DFT results

compound	space group	case	method	remark	result	measured
monoclinic Cd4Te5Zn	Cm, No. 8	-	N12	-	computed lowest direct bandgap 0.651 eV	Cd0.8Zn0.2Te (alloy, F-43m): optical gap = 1.57 eV (300 K, transmission cut-on energy, optical transmission)
BaAg2SiS4	I222	-	r2SCAN+D3(BJ)	-	computed lowest direct bandgap 1.651 eV	BaAg2SiS4 (I-42m): smallest direct gap = 2.7 eV (powder, diffuse reflectance)
tetragonal CSi	P42/mnm, No. 136	-	B1WC	-	computed lowest direct bandgap 3.875 eV	CSi (3C, F-43m): smallest direct gap = 6.0 eV (298 K)
monoclinic LuS4V	C2/c, No. 15	keeping the LuNbS4 lattice	HSE06 hybrid DFT	-	computed lowest direct bandgap 0.778 eV	-
In2SSe	-	isolated sheet	DFT-LDA	-	computed lowest direct bandgap 1.866 eV	-
triclinic C10H15N3O8	P1, No. 1	at a pressure of 4 GPa	HSE06+D3	-	computed lowest direct bandgap 5.635 eV	-
rhombohedral La2O6SnSr	R-3, No. 148	-	DD-RSH-CAM	-	computed lowest direct bandgap 7.104 eV	-
trigonal Se	P3121, No. 152	at a pressure of 6 GPa	r2SCAN+D3(BJ)	-	computed lowest direct bandgap 0.436 eV	Se (P3221) at ambient pressure: smallest direct gap = 1.95 eV (at an unstated temperature)
trigonal STe5Zn6	P3m1, No. 156	under biaxial strain of +3% in the (10-10) plane	GGA-PBEsol	-	computed lowest direct bandgap 0.256 eV	-
C6H10Cl4N4Ni	P-1	-	DFT-LDA	-	computed lowest direct bandgap 0.621 eV	-
CsAuSe2	P4/mbm	-	HSE12	-	computed lowest direct bandgap 2.459 eV	-
RbGeO6I	P312	(11-20) surface, 5.1 Å film	HSE06 hybrid DFT	-	computed lowest direct bandgap 3.184 eV	-
orthorhombic ClLiO2	Cmcm, No. 63	at a pressure of 2 GPa	DD-r2SCANH	-	computed lowest direct bandgap 7.485 eV	-
orthorhombic AlBN2	Pmn21, No. 31	-	GLLB-SC	-	computed lowest direct bandgap 7.131 eV	-
orthorhombic BiO7Sc3	Cmcm, No. 63	keeping the Y3BiO7 lattice	HSE06 hybrid DFT	-	computed lowest direct bandgap 2.710 eV	-
trigonal BaMg2O8P2	P-3, No. 147	(10-11) slab, film thickness 8.0 Å	HSE06 hybrid DFT	-	computed lowest direct bandgap 5.970 eV	-
InAlAsSb	Pmm2	-2.4% biaxial strain in the (100) plane	HSE06 hybrid DFT	-	computed lowest direct bandgap 1.040 eV	-
Ga6TeSe2S3	P3m1	+1.5% uniaxial strain along [1-100], other dimensions held	r2SCAN+D3(BJ)	-	computed lowest direct bandgap 0.362 eV	-
Ga2B3N5	Cm	+1.5% biaxial strain in the (010) plane	HSE06 hybrid DFT	-	computed lowest direct bandgap 4.951 eV; E(ε) − E(0) 7.439 meV atom⁻¹; mean biaxial stress (tension positive) 10.53 GPa	-
orthorhombic LaO4Ta	Cmc21, No. 36	under biaxial strain of +1.5% in the (100) plane	HSE06 hybrid DFT	-	computed lowest direct bandgap 5.352 eV; E(ε) − E(0) 4.129 meV atom⁻¹; mean biaxial stress (tension positive) 3.153 GPa	-
GaAl2N3	Imm2	-	r2SCAN meta-GGA	-	computed lowest direct bandgap 3.825 eV	GaAl2N3 (alloy, P63mc): band gap = 4.87 eV (film, optical transmittance and reflectance)
AgHS	Aem2	-1.5% biaxial strain in the (100) plane	LC-ωPBE	-	computed lowest direct bandgap 8.474 eV	-
rhombohedral F6InIr	R-3, No. 148	-	WC	-	computed lowest direct bandgap 1.414 eV	-
rhombohedral Ba2PdSe	R-3m, No. 166	-	B1WC	-	computed lowest direct bandgap 1.437 eV	-
trigonal Cu2Se2Sr	P-3m1, No. 164	-	LDA (VWN)	-	computed lowest direct bandgap 0.408 eV	-
Hg3Zn5S6Te2	P3m1	-	r2SCAN meta-GGA	doubtful: the gap is so narrow that the bands may be crossed or inverted	computed lowest direct bandgap 0.121 eV	-
rhombohedral Al2BiLaO6	R3, No. 146	-	HSE06 hybrid DFT	-	computed lowest direct bandgap 4.829 eV	-
wurtzite GaN	P63mc, No. 186	+4.5% shear deformation between [0001] and [1-100]	HSE06 hybrid DFT	-	computed lowest direct bandgap 3.067 eV	unstrained GaN (hexagonal, P63mc): band gap = 3.4 eV
TlAsSe3	P21	-	HISS	-	computed lowest direct bandgap 1.859 eV; harmonic mean of the directional hole effective masses 0.600 m_0	-
orthorhombic AlGaPSb	Pmc21, No. 26	-	SCAN	-	computed lowest direct bandgap 0.460 eV	-
ZnC2N2S2	C2/c	-	B3LYP	-	computed lowest direct bandgap 3.856 eV	-
monoclinic Cd2MgSe4Zn	Pm, No. 6	-	evGW@r2SCAN	-	computed lowest direct bandgap 2.549 eV	-